{"formula": "Zr6ON5", "sg": "No. 12", "xc": "r2SCAN", "stiffness matrix element C46 [GPa]": 45.7}
{"formula": "Ta2NbRu", "sg": "No. 225", "case": "neutral missing Nb atom, pure-element reservoirs, 32-atom supercell", "xc": "LDA", "remark": "doubtful: it includes the strain energy of another functional's geometry", "defect formation enthalpy ΔHf [eV]": 2.4}
{"formula": "MgBrCl", "sg": "No. 11", "xc": "r²SCAN+rVV10 shifted to the HSE06 gap", "static index of refraction (electronic only)": 1.77, "clamped-ion dielectric permittivity ε(∞)": 3.15, "real part of the complex refractive index at 589 nm": 1.80, "birefringence in the long-wavelength limit": 0.024, "birefringence at 589 nm": 0.026, "Abbe number Vd": 43}
{"formula": "orthorhombic SrZrO3", "sg": "No. 62", "case": "at the r2SCAN geometry", "xc": "CAM-B3LYP", "computed band gap Eg [eV]": 8.6}
{"formula": "MoRu on amorphous ZrO2", "xc": "r²SCAN with HSE06 band edges", "remark": "a learned potential made the glass; doubtful", "p-type barrier height [eV]": 3.75}
{"formula": "TaCo3", "sg": "No. 166", "xc": "PBEsol", "volume [Å3/atom]": 12, "measured": "volume = 12.21 Å³/atom (diffraction)"}
{"formula": "LuNiGe2", "sg": "No. 63", "xc": "r2SCAN", "plasma frequency along the a axis [eV]": 5.3, "plasma frequency along the b axis [eV]": 3.7, "ħω_p,c [eV]": 5.2}
{"formula": "ordered Hf0.5Zr0.5O2", "sg": "No. 7", "case": "complex of substitutional Ga on the Hf site and substitutional Ga on the Hf site, chemically ordered alloy", "xc": "HSE06", "binding energy of the complex (Fermi level in the middle of the gap, positive = bound) [eV]": 0.00}
{"formula": "CuPt7Sn8Te8", "sg": "No. 1", "xc": "r²SCAN+rVV10", "formation enthalpy [eV atom⁻¹]": -0.5}
{"formula": "a-Co68Nb16Si16", "xc": "r2SCAN", "remark": "a learned potential made the glass", "specific mass [g/cm³]": 8.21}
{"formula": "Ag2PbRhF8", "sg": "P2/m", "xc": "HSE06", "computed band gap Eg [eV]": 0.0}
{"formula": "PdSeO4", "sg": "No. 15", "case": "substitutional Nd on the Pd site, reservoirs: phases into which the host would decompose", "xc": "r²SCAN with HSE06 band edges", "defect formation energy at mid-gap [eV]": 1.04}
{"formula": "Ba2YAg5S6", "sg": "No. 12", "xc": "the study of doping limits (r²SCAN+rVV10, against HSE06's band edges)", "n-type doping limit below the conduction band minimum [eV]": 1.049, "EF − EV at the p-type doping limit [eV]": -0.02}
{"formula": "Ag3PdF8", "sg": "No. 166", "xc": "r2SCAN", "K0 [GPa]": 70}
{"formula": "cubic K2Pt (111)/tetragonal SnO (001) heterojunction", "xc": "r²SCAN+rVV10 with HSE06 band edges", "hole barrier from K2Pt into SnO [eV]": 0.38, "electron barrier from SnO into K2Pt [eV]": 1.96}
{"formula": "CaNpF6", "sg": "Fm-3m", "xc": "r2SCAN", "modulus of the Np atomic spin moment with SO coupling [Bohr magnetons]": 2.45, "total ms (with SOC) [μB per formula unit]": 2.88}